Calculated properties

AgI₃Pb (space group R3c, no. 161), temperature: 300
functional: PET-OMAD, anharmonic (SCPH), at 300 K (on a structure that the potential relaxed and DFT didn't)
MLIP-based SCPH volume V at T = 300 K: 37.09 Å^3/atom
vibrational entropy at 300 K from SCPH with a machine-learning potential: 292.0 J/(mol K)

CdCsP (space group P6₃/mmc, no. 194)
functional: a learned potential, harmonic, at constant volume, on a structure that the potential relaxed and DFT didn't
harmonic vibrational heat capacity at T = 298 K using a machine-learning force field (MLFF): 71.4 J/(mol K)

rock-salt NSc (space group Fm3̄m, no. 225)
functional: LDA
orientation-averaged linear thermal expansion coefficient αL(300 K): 7.124 ×10⁻⁶ K⁻¹
Grüneisen coefficient at a temperature of 300 K: 1.733
Cp(300 K): 37.50 J/(mol K)
entropy S at T = 298.15 K: 28.48 J/(mol K)
observed: linear thermal expansion coefficient = 8.4 10⁻⁶/K (face-centred cubic, 293 to 1343 K), heat capacity = 37 J/(mol K), standard entropy = 30 J/(mol K)

fcc Sr
functional: PET-OMAD-S (machine-learned potential)
orientation-averaged linear thermal expansion coefficient αL(300 K): 23.60 ×10⁻⁶ K⁻¹
Grüneisen coefficient at a temperature of 300 K: 1.046
Cp(300 K): 25.24 J/(mol K)
entropy S at T = 298.15 K: 53.66 J/(mol K)
observed: linear thermal expansion coefficient = 22.5 10⁻⁶/K (298 K), Grüneisen parameter = 0.9, heat capacity = 27.1 J/(mol K), standard entropy = 12.5 cal/(mol K) (fcc)

half-Heusler LiZnAs (space group F-43m)
functional: PET-OMAD-S (machine-learned potential)
minimum optical phonon frequency ω_min at the Γ point (imaginary modes negative): 183.0 cm⁻¹
orientation-averaged linear thermal expansion coefficient αL(300 K): 17.45 ×10⁻⁶ K⁻¹
Grüneisen coefficient at a temperature of 300 K: 1.371
Cp(300 K): 69.48 J/(mol K)
entropy S at T = 298.15 K: 90.12 J/(mol K)

AuSc (space group Pm3̄m, no. 221)
functional: PBEsol
orientation-averaged linear thermal expansion coefficient αL(300 K): 13.88 ×10⁻⁶ K⁻¹
Grüneisen coefficient at a temperature of 300 K: 2.258
Cp(300 K): 50.56 J/(mol K)
entropy S at T = 298.15 K: 93.84 J/(mol K)

strontiofluorite (F₂Sr)
functional: PBEsol
minimum optical phonon frequency ω_min at the Γ point (imaginary modes negative): 213.1 cm⁻¹
orientation-averaged linear thermal expansion coefficient αL(300 K): 18.35 ×10⁻⁶ K⁻¹
Grüneisen coefficient at a temperature of 300 K: 1.699
Cp(300 K): 69.96 J/(mol K)
entropy S at T = 298.15 K: 82.59 J/(mol K)
observed: linear thermal expansion coefficient = 18.4 10⁻⁶/K (fluorite, 300 K), Grüneisen parameter = 1.604 (fluorite, 300 K), heat capacity = 69.84 J/(mol K) (fluorite, 298 K), standard entropy = 19.6 cal/(mol K) (single crystal, 298 K)

CaPdTl (space group P6̄2m, no. 189)
functional: PET-OMAD, quasi-harmonic to first order, at constant pressure, on a structure that the potential relaxed and DFT didn't
Cp at 300 K (MLIP): 74.4 J/(mol K)

N₂ScY (space group P3m1, no. 156)
functional: PET-OMAD-S (machine-learned potential)
minimum optical phonon frequency ω_min at the Γ point (imaginary modes negative): 150.1 cm⁻¹
orientation-averaged linear thermal expansion coefficient αL(300 K): 5.358 ×10⁻⁶ K⁻¹
α⊥c(300 K): 8.901 ×10⁻⁶ K⁻¹
linear thermal expansion coefficient parallel to the c axis at 300 K: -1.726 ×10⁻⁶ K⁻¹
Grüneisen coefficient at a temperature of 300 K: 1.038
Cp(300 K): 79.16 J/(mol K)

β-cristobalite-type GeO₂ (space group I4̄2d, no. 122)
functional: PBEsol
minimum optical phonon frequency ω_min at the Γ point (imaginary modes negative): 140.3 cm⁻¹
orientation-averaged linear thermal expansion coefficient αL(300 K): 3.591 ×10⁻⁶ K⁻¹
Grüneisen coefficient at a temperature of 300 K: 0.152
Cp(300 K): 53.40 J/(mol K)
entropy S at T = 298.15 K: 59.19 J/(mol K)
observed: GeO2 (amorphous): linear thermal expansion coefficient = 7.6 10⁻⁶/K (298 to 573 K), Grüneisen parameter = 0.2 (293 K); GeO2 (hexagonal, P3121): heat capacity = 52.1 J/(mol K); GeO2 (phase not stated): standard entropy = 39.7 J/(mol K) (298 K)

chalcopyrite AgAlS₂ (space group I4̄2d, no. 122)
functional: PBEsol
minimum optical phonon frequency ω_min at the Γ point (imaginary modes negative): 34.82 cm⁻¹
orientation-averaged linear thermal expansion coefficient αL(300 K): 4.434 ×10⁻⁶ K⁻¹
Grüneisen coefficient at a temperature of 300 K: 0.562
Cp(300 K): 87.92 J/(mol K)
entropy S at T = 298.15 K: 124.72 J/(mol K)

KO₃Sb (space group R3̄, no. 148)
functional: PET-OMAD-S (machine-learned potential)
minimum optical phonon frequency ω_min at the Γ point (imaginary modes negative): 128.5 cm⁻¹
orientation-averaged linear thermal expansion coefficient αL(300 K): 14.72 ×10⁻⁶ K⁻¹
Grüneisen coefficient at a temperature of 300 K: 1.319
Cp(300 K): 100.25 J/(mol K)
entropy S at T = 298.15 K: 109.85 J/(mol K)

In₂LiMg (space group I4/mmm, no. 139)
functional: r2SCAN, harmonic, at constant volume
harmonic heat capacity CV at 298 K (r2SCAN): 94.4 J/(mol K)

CsCd4P3 (space group P4/mmm), temperature: 300
functional: PET-OMAD, anharmonic (SCPH), at 300 K (on a structure that the potential relaxed and DFT didn't)
MLIP-based SCPH volume V at T = 300 K: 25.73 Å^3/atom
vibrational entropy at 300 K from SCPH with a machine-learning potential: 340.8 J/(mol K)

zinc-blende ZnSe (space group F-43m)
functional: PBEsol, quasi-harmonic to first order, at constant pressure, with the electrons' part, if any
molar heat capacity Cp at 300 K using the PBEsol functional: 47.6 J/(mol K)
observed: heat capacity = 49 J/(mol K) (sphalerite)

AsFSr₂ (space group Pmmn, no. 59)
functional: PET-MAD, harmonic (on a structure that the potential relaxed and DFT didn't)
ω_upper/ω_lower of the lowest phonon gap (MLIP, 1 if none): 1
EZP (ML potential): 26.7 meV per atom
S_vib (298 K, MLIP): 148.0 J/(mol K)
harmonic vibrational heat capacity at T = 298 K using a machine-learning force field (MLFF): 95.2 J/(mol K)

Li5BC2 (space group C2/m)
functional: a learned potential, harmonic, on a structure that the potential relaxed and DFT didn't
ω_upper/ω_lower of the lowest phonon gap (MLIP, 1 if none): 1.39
EZP (ML potential): 83.4 meV per atom
S_vib (298 K, MLIP): 119.2 J/(mol K)

Ca2Si (space group Fm-3m)
functional: PBE
minimum optical phonon frequency ω_min at the Γ point (imaginary modes negative): 188.5 cm⁻¹
orientation-averaged linear thermal expansion coefficient αL(300 K): 14.30 ×10⁻⁶ K⁻¹
Grüneisen coefficient at a temperature of 300 K: 1.248
Cp(300 K): 71.67 J/(mol K)
entropy S at T = 298.15 K: 97.11 J/(mol K)

AsCdHSr (space group P4/nmm, no. 129)
functional: PBEsol, harmonic
S_vib (298 K, PBEsol): 129.6 J/(mol K)
min ωph(q) over cell-doubling q (PBEsol, < 0 if imaginary): 38 cm⁻¹
PBEsol wavenumber of the highest mode at q = 0 with no LO-TO correction: 844 cm⁻¹
average phonon frequency (PBEsol): 288 cm⁻¹
PBEsol zero-point energy: 53.6 meV per atom
ratio of upper to lower edge frequency of the lowest phonon band gap (PBEsol, 1 if no gap): 3.9

KW2O6 (space group P4/mmm)
functional: PBEsol, quasi-harmonic to first order, at constant pressure, with the electrons' part, if any
molar heat capacity Cp at 300 K using the PBEsol functional: 173.7 J/(mol K)

Li₂MnO₂ (space group P3̄m1, no. 164)
functional: harmonic phonons (r2SCAN, with PBE+U's Born charges)
largest imaginary phonon frequency (r2SCAN, given as negative, 0 if none): 0 cm⁻¹
r²SCAN maximum phonon frequency ω_max: 677 cm⁻¹
average phonon frequency (r2SCAN): 374 cm⁻¹
r2SCAN first phonon gap ω_top/ω_bottom (no gap = 1): 1
r2SCAN zero-point vibrational energy: 69.5 meV per atom
vib. entropy (298 K, r2SCAN): 83.5 J/(mol K)

ordered HfNiSn₀.₂₅Ge₀.₇₅ (space group P4̄3m, no. 215)
functional: PET-OMAD-S (machine-learned potential)
orientation-averaged linear thermal expansion coefficient αL(300 K): 8.032 ×10⁻⁶ K⁻¹
Grüneisen coefficient at a temperature of 300 K: 1.456
Cp(300 K): 71.04 J/(mol K)
entropy S at T = 298.15 K: 96.36 J/(mol K)

rock-salt OSr (space group Fm3̄m, no. 225)
functional: PET-OMAD-S (machine-learned potential)
orientation-averaged linear thermal expansion coefficient αL(300 K): 12.75 ×10⁻⁶ K⁻¹
Grüneisen coefficient at a temperature of 300 K: 1.513
Cp(300 K): 46.00 J/(mol K)
entropy S at T = 298.15 K: 56.62 J/(mol K)
observed: linear thermal expansion coefficient = 13.7 10⁻⁶/K (NaCl type, mean coefficient on heating, labelled alpha-1000), Grüneisen parameter = 1.733 (rock salt, 296 K, thermodynamic, from expansion, bulk modulus and heat capacity), heat capacity = 45.241 J/(mol K) (298 K), standard entropy = 54.4 J/(mol K) (298 K)

α-Ge
functional: PET-OMAD-S (machine-learned potential)
orientation-averaged linear thermal expansion coefficient αL(300 K): 5.208 ×10⁻⁶ K⁻¹
Grüneisen coefficient at a temperature of 300 K: 0.586
Cp(300 K): 23.24 J/(mol K)
entropy S at T = 298.15 K: 32.96 J/(mol K)
observed: linear thermal expansion coefficient = 5.9 10⁻⁶/K (295 K), Grüneisen parameter = 0.77 (298 K, heat capacity taken from Debye model, expansion and bulk modulus), heat capacity = 23.2 J/(mol K) (historical 1886 measurement), standard entropy = 31.09 J/(mol K) (cubic, 298.15 K)

SSbU (space group P4/nmm, no. 129)
functional: PBEsol, quasi-harmonic to first order, at constant pressure, with the electrons' part, if any
molar heat capacity Cp at 300 K using the PBEsol functional: 76.2 J/(mol K)

half-Heusler GaLiSn
functional: PBEsol, quasi-harmonic to first order, at constant pressure, with the electrons' part, if any
molar heat capacity Cp at 300 K using the PBEsol functional: 71.7 J/(mol K)

ordered Al₀.₂₅Ga₀.₇₅P (space group P4̄3m, no. 215)
functional: PET-OMAD-S (machine-learned potential)
orientation-averaged linear thermal expansion coefficient αL(300 K): 4.321 ×10⁻⁶ K⁻¹
Grüneisen coefficient at a temperature of 300 K: 0.580
Cp(300 K): 43.38 J/(mol K)
entropy S at T = 298.15 K: 51.36 J/(mol K)

Ni₃Pb₂Se₂ shandite
functional: PET-OMAD-S (machine-learned potential)
entropy S at T = 298.15 K: 306.32 J/(mol K)

AuInPd₂ (space group P3̄m1, no. 164)
functional: PET-OMAD-S (machine-learned potential)
minimum optical phonon frequency ω_min at the Γ point (imaginary modes negative): 66.28 cm⁻¹
orientation-averaged linear thermal expansion coefficient αL(300 K): 15.33 ×10⁻⁶ K⁻¹
α⊥c(300 K): 25.88 ×10⁻⁶ K⁻¹
linear thermal expansion coefficient parallel to the c axis at 300 K: -5.765 ×10⁻⁶ K⁻¹
Grüneisen coefficient at a temperature of 300 K: 2.618
Cp(300 K): 100.20 J/(mol K)

antifluorite Mg₂Sn (space group Fm3̄m, no. 225), 1 GPa
functional: PBEsol
minimum optical phonon frequency ω_min at the Γ point (imaginary modes negative): 198.2 cm⁻¹
orientation-averaged linear thermal expansion coefficient αL(300 K): 14.71 ×10⁻⁶ K⁻¹
Grüneisen coefficient at a temperature of 300 K: 1.359
Cp(300 K): 71.91 J/(mol K)
entropy S at T = 298.15 K: 100.98 J/(mol K)
observed: Mg2Sn (Fm-3m) at ambient pressure: linear thermal expansion coefficient = 15 10⁻⁶/K (293 K), Grüneisen parameter = 1.27 (high-temperature value, thermal expansion), heat capacity = 72.5 J/(mol K) (300 K), standard entropy = 24.25 cal/(mol K) (298 K)

O3-CoLiO₂
functional: r2SCAN+U, harmonic
r2SCAN+U top-to-bottom frequency ratio of the first phonon gap (1 if gapless): 1
zero-point energy (r2SCAN+U): 80.8 meV per atom
vibrational entropy at 298 K (r2SCAN+U): 50.0 J/(mol K)
observed: standard entropy = 52.44 J/(mol K) (298.15 K, adiabatic calorimetry)

H₄LiTa (space group I4₁/amd, no. 141), element: H
functional: PET-MAD, harmonic, at constant volume, on a structure that the potential relaxed and DFT didn't
harmonic vibrational heat capacity at T = 298 K using a machine-learning force field (MLFF): 54.6 J/(mol K)